Calculated properties

crystal & space group & system & functional & atomic volume [Å^3/atom] & observed \\
\hline
Se₂Sr₂Te & I4/mmm, tetragonal & at 4 gigapascals & LAK & 29.3 & - \\
KPdF3 & Pm-3m & - & rSCAN & 15.3 & - \\
potassium actinium rhodium oxide (K₂AcRhO₅) & Immm, orthorhombic & - & r2SCAN meta-GGA & 15.3 & - \\
MgSeO₃ (magnesium selenite) & Pnma, orthorhombic & - & r²SCAN+rVV10 & 11.2 & - \\
NaFeAuI5 & C2/c & - & r²SCAN+U+rVV10 & 39.2 & - \\
ordered MgP₀.₅As₁.₅ & Cmc2₁, orthorhombic & - & r2SCAN meta-GGA & 24.3 & - \\
hafnium zirconium boride (Hf₂ZrB₆) & P6/mmm, hexagonal & - & r2SCAN meta-GGA & 10.0 & - \\
Mo5TeO16 & Pma2 & - & r2SCAN meta-GGA & 13.6 & Mo5TeO16 (P21/c): volume 13.43 Å³/atom (diffraction) \\
Cu2Au2Ag & C2/c & +0.75% biaxial strain in the (001) plane & HSE06 hybrid DFT & 15.6 & - \\
ZrIn6 & Fm-3m & - & DFT-LDA & 24.0 & - \\
orthorhombic beryllium silicon nitride & Pna2₁, orthorhombic & - & r2SCAN meta-GGA & 8.3 & volume 8.36 Å³/atom (diffraction) \\
Pd-Ni compound Pd₆Ni & C2/m, monoclinic & - & DFT (PBEsol) & 14.1 & - \\
B2 AuMg & - & - & EAM (force field) & 19.1 & volume 17.48 Å³/atom (diffraction) \\
niningerite (magnesium sulfide) & - & - & r²SCANh & 17.6 & volume 17.61 Å³/atom (diffraction) \\
Ca-Pt-Ga-Pb compound CaPt₂GaPb & P4/nmm, tetragonal & -2.4% isotropic strain within the (001) plane & PET-MAD-S 1.6 (machine-learned potential) & 20.9 & - \\
CuSnO3 & Pnma & - & HSE06 hybrid DFT & 11.0 & - \\
copper beryllium aluminum oxide (CuBe₂AlO₄) & P-3m1, trigonal & - & r²SCAN+U & 8.3 & - \\
LaS₆SbTi & P-1, triclinic & - & r²SCAN+rVV10 & 22.5 & - \\
ordered Mg₀.₈Zn₀.₂S & I4/m, tetragonal & - & DFT (PBEsol) & 17.1 & - \\
Hf-Ta-Al compound Hf₂Ta₂Al₃ & P6/mmm, hexagonal & - & r2SCAN meta-GGA & 17.7 & - \\
Ag14ZnGe & Amm2 & - & r2SCAN meta-GGA & 17.1 & - \\
scandium lithium hafnium selenide (ScLiHfSe₄) & Imma, orthorhombic & - & DFT (PBEsol) & 23.5 & - \\
berndtite (tin disulfide) & P-3m1, trigonal & - & r²SCAN+D3(BJ) & 23.0 & - \\
Ba₂H₂Se & P-3m1, trigonal & - & DFT (PBEsol) & 26.2 & - \\